Computed values

r2SCAN predicts that NbAlB4 (Immm, orthorhombic) has an interband ε2 (3 eV) of 12 and an interband ε2 (5 eV) of 13.
r2SCAN predicts that the (110) surface of MnPd4 (I4/m) (ending in half a plane of Mn over Pd) has a surface energy of 1.88 J/m².
CHGNet 0.3.0 (machine-learned potential) gives TaGe2 (Fddd, orthorhombic) a volume of 16.5 Å³ per atom. In experiments on TaGe2 (P6222), the volume is 15.79 Å³/atom (diffraction).
r2SCAN gives Y4ScMg3 (P4/mmm) a log moment slope with log volume of 0.54 and a hydrostatic bulk modulus of 43.7 GPa.
r2SCAN predicts that CaNiUS3 (Cmcm, orthorhombic) has an energy above hull of 33 meV/atom, a cohesive energy of 5.21 eV/atom, a density of 5.91 g/cm³ and a formation energy with spin-orbit coupling of -1.696 eV/atom.
r2SCAN+rVV10 shifted to the HSE06 gap gives Li2YAcTe4 (P2/m, monoclinic) a calculated onset above band gap of 0.90 eV, an onset of direct absorption at 10 per μm of 2.76 eV, a direct absorption at 589 nm of 0.085 per μm and an efficiency of an ideal solar cell 0.5 μm thick by direct absorption of 8.1 %.
r2SCAN predicts that CaWB4 (P6/mmm, hexagonal) has an electrons per atom (filled shells, W 5d) of 4.7, a band centre from the Fermi level (filled shells, W 5d) of -4.68 eV, an electrons per atom (filled shells, B 2p) of 2.6 and a band centre from the Fermi level (filled shells, B 2p) of -5.23 eV.
r2SCAN+rVV10 gives MnCr2Te6 (C2/m, monoclinic) an elastic constant (C44) of 17.0 GPa, an elastic constant (C55) of 12.3 GPa, an elastic constant (C66) of 20.1 GPa, an elastic constant (C15) of 1.8 GPa, an elastic constant (C25) of 3.0 GPa and an elastic constant (C35) of 9.7 GPa.
r2SCAN shifted to the HSE06 gap gives La(SH)3 (P63/m, hexagonal) a refractive index at long wavelengths of 2.11, an electronic permittivity of 4.43, a refractive index at 589 nm of 2.18, a birefringence at long wavelengths of 0.018, a birefringence at 589 nm of 0.027 and a Abbe number of 20.
the study of a defect (r2SCAN, along one configuration coordinate) predicts that a Bi substitutional on Si (Bi_Si) in MgBeSi2P4 (I-4, tetragonal) has a width of the defect's emission band at half its height, at 300 K of 0.23 eV and a defect's Huang-Rhys factor of 4.0.
r2SCAN+rVV10 gives YBiSe3 (P21/m, monoclinic) a volume of 29.9 Å³ per atom.
r2SCAN+rVV10 predicts that C14H12ClNO2 (P-1, triclinic) has an electron mass (at 16° from a) of 4.7 m_e, an electron mass (at 26° from the normal to the ac plane) of 8.6 m_e and an electron mass (at 9° from [011]) of 19 m_e.
r2SCAN+U predicts that SrFeSbO5 (C2/c, monoclinic) has a vibrational free energy (50 K) of 66 meV/atom, a vibrational free energy (100 K) of 64 meV/atom, a vibrational free energy (200 K) of 55 meV/atom, a vibrational free energy (298 K) of 37 meV/atom, a vibrational free energy (600 K) of -51 meV/atom and a vibrational free energy (1000 K) of -224 meV/atom.
r2SCAN predicts that a dilute Sc impurity in SrPdIn2 (Cmcm, orthorhombic) (remark: it replaces Sr) has a heat of solution at saturation of 0.63 eV and a change of volume of -14.6 Å³ per solute atom.
rVV10 gives HfS2 (P63mc, hexagonal) (remark: without LO-TO splitting) a top optical phonon of 323 cm⁻¹. Experimentally, HfS2 (P-3m1) has a highest zone-centre phonon of 336 cm⁻¹ (single crystal, Raman scattering).
HSE06 gives VWB4 (Pmmm, orthorhombic) (uniaxial strain ∥ [100]: +2%) a calculated band gap of 0.00 eV.
r2SCAN gives EuAcPd4 (F-43m) a states at the Fermi level of 0.65 per eV per atom.
r2SCAN+U gives Li4V(BO3)2 (Pnnm) a nearest neighbours (B–O) of 1.36 Å, a nearest neighbours (Li–O) of 1.86 Å and a nearest neighbours (V–O) of 2.19 Å.
r2SCAN gives CaCuSn (P-6m2, hexagonal) an electrons per atom (filled shells, Cu 3d) of 9.8, a band centre from the Fermi level (filled shells, Cu 3d) of -2.95 eV, an electrons per atom (filled shells, Sn 5s) of 1.6, a band centre from the Fermi level (filled shells, Sn 5s) of -7.49 eV, an electrons per atom (filled shells, Sn 5p) of 3.8 and a band centre from the Fermi level (filled shells, Sn 5p) of -2.26 eV.
self-consistent phonons (a learned potential corrected by r2SCAN+rVV10, on DFT's structure as the potential relaxed it when warm) gives ScInTe3 (Cmc21, orthorhombic) an anharmonicity σ at 300 K by SCPH in a potential corrected to r2SCAN+rVV10 of 0.231.
r2SCAN predicts that Na2AgBi (Cmcm, orthorhombic) has a volume of 27.4 Å³ per atom.
GW (G0W0@r2SCAN) predicts that BeCu2GeS4 (I-4, tetragonal) (-0.5% biaxial strain parallel to (001)) has a calculated smallest direct gap of 2.146 eV and a median energy of the optical transitions of 6.336 eV.
r2SCAN predicts that Y2Ru3Ga5 (Ibam, orthorhombic) has a volume of 17.7 Å³ per atom.
r2SCAN predicts that Sc4AgAu2Zn (R-3m, rhombohedral) has a colour CIELAB (L*) of 65, a colour CIELAB (a*) of 7, a colour CIELAB (b*) of -2 and a colour CIELAB (C*) of 7.
r2SCAN+rVV10 shifted to the HSE06 gap gives Li2CaCeTe4 (P2/m, monoclinic) a calculated onset above band gap of 0.50 eV, an onset of direct absorption at 10 per μm of 1.96 eV, a direct absorption at 589 nm of 27 per μm and an efficiency of an ideal solar cell 0.5 μm thick by direct absorption of 19.2 %.
r2SCAN+rVV10 gives Pd2Se3 (Cmcm, orthorhombic) a shear modulus of 15.6 GPa, a Young's modulus of 40.6 GPa, a Poisson ratio of 0.30, a density of 6.57 g/cm³, a hydrostatic bulk modulus of 28.8 GPa and a universal anisotropy index of 3.6.
r2SCAN predicts that Sr2ZrGeO6 (Fm-3m, cubic) has a nearest neighbours (Ge–O) of 1.89 Å, a nearest neighbours (Zr–O) of 2.07 Å and a nearest neighbours (Sr–O) of 2.80 Å.
r2SCAN predicts that Hf2Zr3Ga3 (P63/mcm, hexagonal) has an electrons per atom (filled shells, Hf 5d) of 3.0, a band centre from the Fermi level (filled shells, Hf 5d) of -1.77 eV, an electrons per atom (filled shells, Zr 4d) of 2.9, a band centre from the Fermi level (filled shells, Zr 4d) of -1.26 eV, an electrons per atom (filled shells, Ga 4s) of 1.1 and a band centre from the Fermi level (filled shells, Ga 4s) of -6.37 eV.
r2SCAN predicts that ScTiCu4Sn2 (P4/mmm, tetragonal) has an elastic constant (C11) of 195 GPa, an elastic constant (C12) of 52.4 GPa, an elastic constant (C13) of 102 GPa, an elastic constant (C33) of 150 GPa, an elastic constant (C44) of 71.9 GPa and an elastic constant (C66) of 23.5 GPa.
PBEsol on HSE06 bands gives n-type conduction in Zn8Se7S (F-43m, cubic) a drift mobility at 300 K of 680 cm²/(V s), a weighted mobility at 300 K of 37 cm²/(V s), a diffusion coefficient at 300 K of 18 cm²/s, a momentum relaxation time at 300 K of 59 fs, an acoustic branches share of resistance to nearest 5 percent of 0.00 and a conductivity mass at 300 K of 0.15 m_e.
optB86b-vdW predicts that cubic HgTe (F-43m, cubic) has an elastic constant C33 of 47.0 GPa, an elastic constant C44 of 17.9 GPa and an elastic constant C66 of 17.9 GPa. Experimentally, it has a C44 of 21.23 GPa (single crystal, 298 K).
PET-MAD-S 1.6 (machine-learned potential) predicts that B1 TiC ([001] axis strained by +1.5%, remaining dimensions unchanged) (remark: without LO-TO splitting) has a top optical phonon of 467 cm⁻¹.